DFT results

tetragonal Lu$_{2}$WMo (space group P4mm) by r2SCAN-L (remark: doubtful: it includes the strain energy of another functional's geometry) -> formation energy 0.14 eV/atom
orthorhombic FeCo$_{2}$B (space group Pnma) by r²SCAN -> formation energy -0.18 eV/atom
monoclinic Rb$_{2}$Nb$_{3}$F$_{9}$ (space group C2/m) by r²SCAN -> formation energy -3.03 eV/atom
D03 Fe$_{3}$Ga (space group Fm-3m) by rVV10 -> formation energy -0.05 eV/atom
trigonal HfNbPtS$_{6}$ (space group P3m1) by r2SCAN+D3(BJ) -> formation energy -1.19 eV/atom
monoclinic CuFeSe$_{4}$ (space group P2/m) by r²SCAN -> formation energy -0.21 eV/atom
hexagonal Cr$_{2}$TeSe (space group P-6m2) by r²SCAN -> formation energy -0.50 eV/atom
rhombohedral YIn$_{2}$GaBr$_{6}$ (space group R3) by r2SCAN+rVV10 -> formation energy -1.21 eV/atom
monoclinic Mn$_{2}$PtS$_{6}$ (space group C2/m) by r2SCAN+rVV10 -> formation energy -0.66 eV/atom
triclinic Mg$_{2}$CdHgTe$_{2}$Se$_{2}$ (space group P1) by WC -> formation energy -0.67 eV/atom
KBa2AsO5 (space group Immm) by GGA-PBEsol -> formation energy -2.07 eV/atom
AgInTe2 (space group P-4m2) by MS2 (remark: doubtful: it includes the strain energy of another functional's geometry) -> formation energy -0.23 eV/atom [experiment: AgInTe2 (I-42d): formation enthalpy -123 kJ/mol]
triclinic Ti$_{7}$VF$_{24}$ (space group P-1) by r2SCAN+U -> formation energy -3.62 eV/atom
rhombohedral SrBi$_{2}$SnS$_{6}$ (space group R3) by r2SCAN+rVV10 -> formation energy -0.81 eV/atom
triclinic NbF (space group P-1) by r²SCAN -> formation energy -2.02 eV/atom
orthorhombic Ta$_{2}$WNbC$_{4}$ (space group Cmmm) by MACE-MPA-0 (machine-learned potential) -> formation energy -0.41 eV/atom
cubic Rb$_{3}$TaS$_{4}$ (space group I-43m) by r²SCAN -> formation energy -1.46 eV/atom
SmFe2C2 (space group #139) by optPBE-vdW -> formation energy -0.27 eV/atom
monoclinic MnCuAu$_{4}$ (space group C2/m) by r²SCAN -> formation energy -0.15 eV/atom
cubic Sc$_{12}$Co$_{6}$Sn (space group Im-3) by r²SCAN -> formation energy -0.26 eV/atom
cubic GdPd$_{3}$ (space group Pm-3m) by optB88-vdW -> formation energy -0.89 eV/atom [experiment: formation enthalpy -319 kJ/mol (powder, direct synthesis calorimetry)]
orthorhombic VRuCoSi$_{3}$ (space group Pmm2) by GGA-PBEsol -> formation energy -0.43 eV/atom
tetragonal Na$_{2}$Rh$_{2}$Ga$_{2}$B (space group I4/mmm) by r²SCAN -> formation energy -0.32 eV/atom
orthorhombic Hf$_{2}$AlB$_{2}$ (space group Cmmm) by r²SCAN -> formation energy -0.75 eV/atom
In7As5Sb2 (space group R3m) by r²SCAN -> formation energy -0.33 eV/atom
orthorhombic Mg$_{14}$HfSb (space group Amm2) by r²SCAN -> formation energy -0.01 eV/atom
orthorhombic KPO$_{3}$ (space group Pnma) by r²SCAN -> formation energy -2.44 eV/atom [experiment: KPO3 (monoclinic, P21/c): formation enthalpy -1246 kJ/mol]
GaGeNbO6 (space group I-4) by r²SCAN -> formation energy -2.25 eV/atom
CaAlAsO (space group P63mc) by GGA-PBEsol -> formation energy -1.89 eV/atom
tetragonal Sc$_{2}$Co$_{9}$Ga (space group P4/mmm) by r²SCAN -> formation energy -0.06 eV/atom
orthorhombic GaAlI$_{4}$ (space group Pna2$_{1}$) by r²SCAN -> formation energy -0.65 eV/atom
trigonal PdNiIn$_{3}$ (space group P3m1) by LDA -> formation energy -0.37 eV/atom